{"formula": "Sr3GeO5", "sg": "P4/ncc", "case": "Sb substituting for Ge", "xc": "r2SCAN with HSE06 band edges", "emission linewidth at 300 K for hole capture by the -1 charge state [eV]": 0.59}
{"formula": "Sr2Au", "sg": "Pnnm", "xc": "DFT (PBEsol)", "lowest optical phonon frequency at Γ (imaginary shown as negative) [cm-1]": 39.33}
{"formula": "Mg4RhPtGe2", "sg": "P-6m2", "xc": "r2SCAN meta-GGA", "reflectance at a wavelength of 450 nm [%]": 48, "reflectance at a wavelength of 550 nm [%]": 51, "reflectance at a wavelength of 633 nm [%]": 52, "reflectance at a wavelength of 650 nm [%]": 51}
{"formula": "Al4B2N2As3P", "sg": "P1", "xc": "DFT (PBEsol)", "mean atomic volume [A^3/atom]": 15}
{"formula": "K2SrCdSb2", "sg": "Pmc2_1", "xc": "r2SCAN+rVV10", "mean atomic volume [A^3/atom]": 33}
{"formula": "P213 RhSi(110) on P4mm BaTiO3(110)", "xc": "r2SCAN+rVV10", "remark": "this method failed a lab check: work of separation", "work of separation per unit area [J m⁻²]": 1.22}
{"formula": "RaRu2O6", "sg": "P-31m", "xc": "r2SCAN meta-GGA", "molecular-field ordering temperature [K]": 942, "Curie-Weiss temperature θCW [K]": -933, "spin wave (SW) bandwidth WSW [meV]": 208, "maximum magnon velocity [km s⁻¹]": 74, "smallest spin wave velocity [km s⁻¹]": 2.8}
{"formula": "CrAs2", "sg": "Pnnm", "case": "↑↑ spin arrangement", "xc": "DFT (PBEsol)", "mean atomic volume [A^3/atom]": 17}
{"formula": "MgPt6Zn", "sg": "Fm-3m", "xc": "DFT (PBEsol)", "polycrystalline longitudinal sound velocity [km s⁻¹]": 4.430, "shear sound speed (polycrystalline) [km s⁻¹]": 2.244, "Debye temperature ΘD from the average sound velocity [K]": 305.4}
{"formula": "WMoB", "sg": "Fmmm", "xc": "r2SCAN meta-GGA", "CIELAB lightness": 78, "a* coordinate in CIELAB color space": -1, "CIELAB b*": 0.00, "C*": 1}
{"formula": "Cu (111) deposited on diamond-structured C (110)", "xc": "r2SCAN+rVV10", "interfacial distance [Å]": 1.86}
{"formula": "NiTeF2", "sg": "R-3m", "xc": "r2SCAN+U+rVV10", "ε2 at 0.5 eV excluding the intraband (Drude) term": 0.00, "ε2 at 0.75 eV excluding the intraband (Drude) term": 0.00, "ε2 at 1 eV excluding the intraband (Drude) term": 0.00, "ε2 at 1.25 eV excluding the intraband (Drude) term": 0.00, "ε2 at 1.5 eV excluding the intraband (Drude) term": 0.02, "ε2 at 2 eV excluding the intraband (Drude) term": 0.20}
{"formula": "MgZnSeS", "sg": "P3m1", "case": "Si substituting for Se", "xc": "r2SCAN, against HSE06's band edges", "donor energy level below the bottom of the conduction band [eV]": 2.04}
{"formula": "PbTcO4Cl", "sg": "C2/m", "xc": "r2SCAN+rVV10", "m*_DOS (electrons) [m₀]": 3.9, "effective density of states in the conduction band at 300 K [cm⁻³]": 1.9e+20, "CB1–CB2 separation [eV]": 0.15, "mh [m₀]": 2.8, "valence-band density-of-states effective mass [m₀]": 4.1, "valence band effective density of states Nv at 300 K [cm⁻³]": 2.1e+20}
{"formula": "KAs", "sg": "P2_12_12_1", "xc": "WC", "remark": "doubtful: it includes the strain energy of another functional's geometry", "E_form [eV per atom]": -0.5, "expt.": "formation enthalpy -102.9 kJ/mol, or -0.5332 eV/atom (298 K)"}
{"formula": "Sc2W2C3", "sg": "C2/m", "xc": "r2SCAN meta-GGA", "mean atomic volume [A^3/atom]": 13}
{"formula": "CsFeSbF6", "sg": "P1", "xc": "r2SCAN+U", "effective mass of electrons [m₀]": 4.40}
{"formula": "KP", "sg": "P2_12_12_1", "xc": "r2SCAN meta-GGA", "powder d_eff [pm/V]": 2.69, "maximum SHG coefficient d for parallel pump and harmonic polarizations [pm/V]": 3.68, "Miller's rule coefficient Δ [pm/V]": 0.026}
{"formula": "CdTlP3O6", "sg": "R3", "xc": "HSE06 hybrid DFT", "calculated direct band gap [eV]": 4.706}
{"formula": "Na6PbO5", "sg": "I4mm", "xc": "r2SCAN meta-GGA", "pressure coefficient of the band gap dE_g/dP [meV/GPa]": 59.9, "calculated hydrostatic deformation potential of the gap (dE_g/dlnV) [eV]": -4.04, "calculated dE_g^dir/d ln V [eV]": -4.04, "bulk modulus [GPa]": 67.5}
{"formula": "Sr8RhSi2O14", "sg": "C2", "xc": "r2SCAN meta-GGA", "bulk modulus [GPa]": 96}
{"formula": "Li3Mn2TaS6", "sg": "C2/m", "xc": "r2SCAN meta-GGA", "mean atomic volume [A^3/atom]": 17}
{"formula": "Li2CaCeTe4", "sg": "P2/m", "xc": "r2SCAN+rVV10 shifted to the HSE06 gap", "refractive index in the long-wavelength limit": 2.87, "ε∞": 8.26, "589 nm refractive index": 3.88, "long-wavelength refractive-index anisotropy": 0.187, "optical birefringence at 589 nm": 0.328, "energy at which direct absorption first reaches 1 per micrometre [eV]": 1.58}
{"formula": "In2S3", "sg": "P-3m1", "case": "no spin", "xc": "r2SCAN+rVV10", "mean atomic volume [A^3/atom]": 24, "expt.": "In2S3 (R-3c): volume 21.83 Å³/atom (diffraction)"}
{"formula": "CaSnF6", "sg": "P312", "case": "at p = 16 GPa", "xc": "r2SCAN meta-GGA", "lowest optical phonon frequency at Γ (imaginary shown as negative) [cm-1]": -32.89, "mean clamped-ion dielectric constant": 2.262, "static refractive index n(0) averaged over directions": 1.504, "extraordinary minus ordinary refractive index": 0.022}
{"formula": "Ca5MnBr12", "sg": "C2/m", "xc": "r2SCAN+U+rVV10", "depth of the other spin channel's band edge below the valence band maximum [eV]": 0.23, "spin splitting between the conduction band edges [eV]": 0.20}
{"formula": "BeHg3TeS3", "sg": "Amm2", "xc": "mBEEF", "hole effective mass mh* harmonically averaged over directions [m₀]": 0.152, "enthalpy of mixing ΔH_mix from the Amm2 end members BeHg3Te4 and BeHg3S4 [meV per atom]": -12.88}
{"formula": "BaSr5Ga4", "sg": "C2/m", "xc": "r2SCAN meta-GGA", "mean atomic volume [A^3/atom]": 36}
{"formula": "Tl3InV2Cl9", "sg": "C2/m", "xc": "r2SCAN+U+rVV10", "hull distance [meV per atom]": 117, "density [g/cm^3]": 4.57, "DFT+SOC formation energy [eV per atom]": -1.230}
{"formula": "VW7", "sg": "Im-3m", "xc": "r2SCAN meta-GGA", "bulk modulus [GPa]": 306}
{"formula": "Ge3N4 (10-10) (P31c) on a BaHfN2 (001) (P4/nmm) substrate", "xc": "r2SCAN+rVV10", "work of separation per unit area [J m⁻²]": 1.87, "shortest interatomic distance across the interface [Å]": 1.80, "interface dipole potential [eV]": 2.35}
{"formula": "glassy Ni0.5Ta0.12B0.38", "xc": "r2SCAN meta-GGA", "remark": "a learned potential made the glass", "harmonic cV at 100 K [J g⁻¹ K⁻¹]": 0.175, "harmonic cV at 150 K [J g⁻¹ K⁻¹]": 0.249, "harmonic cV at 200 K [J g⁻¹ K⁻¹]": 0.301, "harmonic cV at 250 K [J g⁻¹ K⁻¹]": 0.338, "harmonic cV at 300 K [J g⁻¹ K⁻¹]": 0.364, "harmonic cV at 400 K [J g⁻¹ K⁻¹]": 0.396}